Simulation summary

Formula	Space group	Case	Functional	Remark	Result	observed
hexagonal S1 Sb2 Ti6	P-62m	-	DFT-r2SCAN	-	Re ε_r at 633 nm wavelength -6.7; optical dielectric constant (imaginary part, 633 nm) 21	-
Hg2SeTe	Pmmn	on the lattice of Sn2SeTe	DFT-HSE06	doubtful	DOS near E_F (about ±0.2 eV) 0.467 states/eV per atom	-
ScPdP	P21/m	-	DFT-r2SCAN	-	bulk resistivity times mean free path along the axis where the product is largest 182 ×10⁻¹⁶ Ω m²	-
trigonal Ca1 O6 Te1 Ti1	P312	at 600 kelvin	DFT-r2SCAN	-	phonon thermal conductivity (κ_ph) 3.6 W/(m·K); lattice thermal conductivity without isotope scattering 3.6 W/(m·K); phonon thermal conductivity for a grain size of 100 nm 2.9 W/(m·K); lattice thermal diffusivity (D_lat) 1.2 mm²/s; heat capacity at constant volume (C_v) 2.95 MJ/(m³ K); specific-heat-weighted anharmonic phonon linewidth in percent of frequency 3.8	-
CsWBr6	R-3m	-	DFT-PBEsol	without LO-TO splitting	highest Γ-point phonon frequency 230 1/cm	-
triclinic F6 O2 P1 Sb1	P-1	-	r²SCAN+rVV10	-	hull distance 0.0 meV/atom; cohesive energy of the solid 4.24 eV atom⁻¹; mass per unit volume 3.65 g cm⁻³; formation energy per atom including spin-orbit coupling -2.502 eV atom⁻¹	-
kesterite Cu₂ZnGeS₄	I-4	-	DFT-r2SCAN	-	specific heat c at T = 300 K 0.463 J/g·K	-
orthorhombic Bi1 Hf4 Ni4 Sb3	Fmm2	-	r²SCAN+rVV10	-	DOS near E_F (about ±0.4 eV) 0.558 states/eV per atom	-
CrRh12Pt3	P4/mmm	-	DFT-r2SCAN	-	mean-field ordering temperature 660 K; paramagnetic Curie–Weiss temperature 660 K; width of the magnon spectrum 209 meV	-
orthorhombic Gd1 S3 Y1	Pnma	-	DFT-r2SCAN	-	main component V_zz of the EFG tensor at Gd -9.59 ×10²¹ V/m²; Gd-site field-gradient asymmetry parameter 0.26; absolute value of the nuclear quadrupole coupling constant of gadolinium 295 MHz; highest Gd NQR frequency 149 MHz; main component V_zz of the EFG tensor at Y -3.58 ×10²¹ V/m²; Y-site field-gradient asymmetry parameter 0.61	-
hexagonal B1 Ba1 F1 Mg1 O3	P-6	-	DFT-PBEsol	-	lowest optical phonon frequency at Γ (imaginary shown as negative) 129.8 1/cm; relative permittivity ε_r (electronic contribution, averaged over directions) 2.897; orientationally averaged refractive index in the long-wavelength limit 1.702; extraordinary minus ordinary refractive index -0.030	-
monoclinic Ge2 P2 S6	Pc	S-site Se, position 2a, x/a = 0.2, y/b = 0.07, z/c = 0.34	DFT-HSE06	-	(+2/0) defect level above the top of the valence band 0.36 eV; (+2/0) defect level below the bottom of the conduction band 2.53 eV; (0/-2) defect level above the top of the valence band 2.21 eV; (0/-2) defect level below the bottom of the conduction band 0.69 eV	-
rhombohedral Ge9 Sn5	R3m	-	DFT-r2SCAN	doubtful; metallic, and in good metals electrons carry most of the heat; the lattice part leaves out scattering by electrons, so may be too high	lattice thermal conductivity parallel to c (300 K) 16.39 W/(m·K)	-
Ir2InB2	I4/mmm	-	DFT-r2SCAN	metallic, and in good metals electrons carry most of the heat	B/G 2.76; longitudinal sound velocity v_L 4.63 km s⁻¹; shear-wave speed c_s 2.29 km s⁻¹; average elastic wave velocity v_m 2.57 km s⁻¹; Θ_D 329 K; κ_ph,min 0.95 W/(m·K)	-
tetragonal Co2 Cu1 Nb1	P4/mmm	-	DFT-r2SCAN	-	imaginary part of the interband dielectric function at 0.5 eV 36; imaginary part of the interband dielectric function at 0.75 eV 33; imaginary part of the interband dielectric function at 1 eV 38; imaginary part of the interband dielectric function at 1.25 eV 45; imaginary part of the interband dielectric function at 1.5 eV 49; imaginary part of the interband dielectric function at 2 eV 50	-
cubic Be1 Te4 Zn3	P-43m	-	DFT-r2SCAN	-	non-SOC r2SCAN band gap 2.31 eV	-
cubic Co1 Ge1 Mn1 Zr1	F-43m	(001) plane strained biaxially by +3%	DFT-PBEsol	-	lowest optical phonon frequency at Γ (imaginary shown as negative) 169.2 1/cm	-
rhombohedral Co1 Cr1 O3	R-3	-	r²SCAN+U	-	bulk modulus B 232 GPa	-
gurimite (Ba₃V₂O₈)	-	-	r²SCAN+U	-	mass per unit volume 5.16 g cm⁻³; decomposition energy (negative if stable) -140 meV/atom	density 5.14 g/cm³ (hexagonal, 298 K)
tetragonal Bi1 La1 O8 V2	I-4m2	-	DFT-r2SCAN	-	slope of E_g versus pressure -22.4 meV/GPa; theoretical band gap volume deformation potential 2.57 eV; theoretical derivative of the smallest direct gap with respect to ln V -1.06 eV; B 115 GPa	-
AuAl31Bi16Sb16	C2	(30-1) surface	r²SCAN+rVV10	-	surface energy per unit area 0.7 J m-2	-
orthorhombic Co1 Hf1 Sc2	Cmcm	-	r²SCAN + spin-orbit coupling	-	Hf orbital magnetic moment (spin quantization axis along a) -0.003 μ_B; Sc orbital moment for magnetization along the b axis -0.002 μ_B	-
Ti5Bi	Cmmm	-	r²SCAN+rVV10	-	mass per unit volume 6.75 g cm⁻³; decomposition energy (negative if stable) 20 meV/atom; cohesive energy of the solid 4.62 eV atom⁻¹; density of states at the Fermi level 0.84 per eV per atom	-
MoCoRh5Ga	Pmmm	-	DFT-r2SCAN	-	mass per unit volume 11.41 g cm⁻³; average nearest-neighbour interatomic distance 2.644 Å; unit cell dimension a 3.728 Å; unit-cell parameter b 5.331 Å; c-axis length 5.414 Å; average bond length from Rh to its 12 closest atoms 2.673 Å	-
2H-CuGaO₂	-	-	DFT-r2SCAN	-	volume per atom 11 Å³/atom	CuGaO2 (R-3m): volume 11.32 Å³/atom (diffraction)
tetragonal Ag2 Be1 Se4 Sn1	I-4	carriers: holes	DFT-HSE06	-	minimum vertical separation between the two highest valence bands near the VBM (HSE06) 0.10 eV	-
tetragonal Ag5 Mg4 Zr1	P4/mmm	-	DFT-r2SCAN	-	normalized volume derivative of the magnetic moment, (V/M)(dM/dV) 0.45; B 76.6 GPa	-
orthorhombic Au1 Li1 Se1	Fddd	-	DFT-r2SCAN	-	energy separation between the two highest valence bands 0.00 eV	-
cubic Al1 Rh1 Y4	F-43m	Al/Rh site exchange, charge: 0	DFT-r2SCAN	-	energy cost of swapping two nearby atoms 1.39 eV	-
WMo2Br12	P-31m	-	DFT-HSE06	-	largest absolute integrated magnetization in any Mo atomic sphere 2.21 μ_B	-
rhombohedral B2 Ba3 O6	R-3c	-	G₀W₀@r²SCAN (with r²SCAN's spin-orbit coupling added)	-	theoretical lowest direct energy gap at the G0W0 level including spin–orbit interaction 6.92 eV; lowest direct bandgap relative to the fundamental bandgap (one-shot GW with spin-orbit interaction) 0.03 eV	-
orthorhombic Ag5 Al6 Ca3	Pmmn	-	DFT-r2SCAN	-	unscreened plasma frequency 4.05 eV; Fermi-surface rms average of v_F 5.79 ×10⁵ m/s; product of electrical resistivity ρ and carrier mean free path λ 18.6 ×10⁻¹⁶ Ω m²; lowest plasma frequency ω_p 2.69 eV; maximum plasma frequency 5.14 eV; figure of merit ρλ along the optimal transport axis 11.8 ×10⁻¹⁶ Ω m²	-